Computed values

Compound, Symmetry, Case, expt., Method, Remark, Result
Nb6N7, R-3, -, -, GGA-PBEsol, -, heat of formation -1.23 eV per atom
orthorhombic Ba2SrO3, Immm, "missing oxygen atom (v_{O}), Wyckoff position 4j (0.5, 0, 0.15)", -, DD-RSH-CAM, further charges may be stable, (2+/1+) CTL above the VBM 2.96 eV; (2+/1+) CTL below the CBM 1.93 eV
orthorhombic PtOF2, Pca21, "missing platinum atom (v_{Pt}), in equilibrium with the host's decomposition products", -, r2SCAN+rVV10 with HSE06 band edges, further charges may be stable, "E_f(q = -1, E_F = E_VBM) 6.34 eV; E_f(q = -2, E_F = E_VBM) 8.35 eV; E_f(q = -3, E_F = E_VBM) 10.94 eV; E_f(q = -4, E_F = E_VBM) 13.68 eV"
h-ScRuSi, -, -, -, r2SCAN meta-GGA, -, "product λ⟨ω²⟩ of EPC constant and mean square phonon frequency in r2SCAN, with any SOC correction 295 meV²; α²F-weighted log-average phonon energy from r2SCAN, including any correction for SOC 26.1 meV"
chalcopyrite AgAlSe2, -, "+1.6% [110] uniaxial strain, lateral dimensions fixed", unstrained AgAlSe2 (I-42d): band gap 2.55 eV, r2SCAN0, -, theoretical band-gap energy 3.24 eV
cubic CaSc2O4, Fd-3m, lanthanum atom occupying a calcium lattice site (La_{Ca}), -, r2SCAN with HSE06 band edges, further charges may be stable, number of unpaired electrons per defect of charge +1 0.00; number of unpaired electrons per defect of charge 0 1
Ca2PdAu, Fm-3m, -, -, r2SCAN meta-GGA, "metallic, and in good metals electrons carry most of the heat", electron thermal conductivity k_e at 300 K (WF law) 59 W/(m K); B/G ratio 2.38; longitudinal sound velocity v_L 3.54 km/s; transverse sound velocity 1.84 km/s; Debye sound velocity v_D 2.06 km/s; Debye temperature 217 K; minimum lattice thermal conductivity 0.50 W/(m K)
monoclinic BaTe3O8, C2/c, -, -, r2SCAN meta-GGA, -, 11 component of the elastic stiffness tensor in Voigt notation 58.1 GPa; 12 component of the elastic stiffness tensor in Voigt notation 18.5 GPa; 13 component of the elastic stiffness tensor in Voigt notation 20.8 GPa; 22 component of the elastic stiffness tensor in Voigt notation 49.1 GPa; 23 component of the elastic stiffness tensor in Voigt notation 30.2 GPa; 33 component of the elastic stiffness tensor in Voigt notation 143 GPa
Y3AlC, Pm-3m, -, -, r2SCAN meta-GGA, -, heat of formation -0.53 eV per atom
tetragonal Hf2Si (001) covered by hexagonal WN (10-10), -, -, -, r2SCAN+rVV10, -, interfacial work of separation 4.50 J/m2; shortest distance across the interface 2.15 Å; V_CPD 0.736 eV
trigonal ZrTaSeTe3, P3m1, "neutral missing tellurium atom (v_{Te}) (site 1 of 3), 24 atoms per supercell, pure elements as reference", -, r2SCAN+rVV10, -, ΔE_f 1.79 eV
Ba3Sc2IrO9, P-3m1, -, -, HSE06 hybrid DFT, -, high-frequency dielectric constant 5.05; minimum optical phonon frequency at q = 0 96 1/cm; highest Γ-point phonon frequency including LO–TO splitting 788 1/cm; largest principal Born effective charge of Sc 4.94 e; maximum refractive index n over all polarization directions 2.26
InGeSb, P63mc, -, -, OFR2, -, density of electronic states g(E) within roughly 0.2 eV on either side of the Fermi level 0.425 states/eV per atom
orthorhombic La2RuPd, Amm2, -, -, r2SCAN meta-GGA, -, 44 component of the elastic stiffness tensor in Voigt notation 22.2 GPa; 55 component of the elastic stiffness tensor in Voigt notation 35.7 GPa; 66 component of the elastic stiffness tensor in Voigt notation 20.4 GPa
trigonal Ga2Al4O9, P-3c1, -, -, HSE06 hybrid DFT, -, theoretical band-gap energy 6.63 eV
tetragonal CuMg2GeSe4, I-42m, -, -, r2SCAN+rVV10, -, density of states at the Fermi level 0.41 per eV per atom
hexagonal SrCaGa2Sn2, P63/mmc, -, -, r2SCAN meta-GGA, -, electron occupation of the 4s subshell per gallium atom 1.3; barycentre of the filled part of the Ga 4s band referenced to the Fermi energy -6.65 eV; electron occupation of the 4p subshell per gallium atom 2.4; barycentre of the filled part of the Ga 4p band referenced to the Fermi energy -2.99 eV; electron occupation of the 5s subshell per tin atom 1.4; barycentre of the filled part of the Sn 5s band referenced to the Fermi energy -7.75 eV
orthorhombic Zr2WO4(PO4)2, -, aluminum atom occupying a zirconium lattice site (Al_{Zr}), -, r2SCAN with HSE06 band edges, further charges may be stable, ZPL position for electron capture by a center of charge 0 3.47 eV; relaxation energy for electron capture in charge state 0 1.44 eV; mean phonon energy E_ph for capture of an electron by the 0 charge state 89 meV; lower bound on the electron–phonon coupling strength (Huang–Rhys S) for electron capture at defect charge 0 16.3; classical energy barrier to non-radiative electron capture by the defect in charge state 0 0.71 eV; luminescence band maximum for radiative capture of an electron by the defect with charge 0 2.02 eV
LaMg2Ge2, P4/mmm, -, -, r2SCAN meta-GGA, -, R(450 nm) 53 %; R(550 nm) 54 %; R(633 nm) 52 %; R(650 nm) 51 %
2H-AlN, -, germanium–germanium complex (Ge_{Al}–Ge_{Al}), -, HSE06 hybrid DFT, shallow levels aren't counted, highest stable charge state q_max 2 e
orthorhombic Ba6Zn2Ga, Fmmm, -, -, r2SCAN+rVV10, -, d_interlayer (bulk) 7.52 Å; minimum interlayer atom–atom distance 4.75 Å
trigonal Zn3Al3Si2TaO14, P321, -, -, r2SCAN-L, -, heat of formation -2.55 eV per atom
monoclinic RbC3O3, C2/m, -, -, r2SCAN meta-GGA, -, bulk modulus K 25 GPa
orthorhombic KSe, Immm, -, -, DD-PBE0, -, theoretical band-gap energy 3.04 eV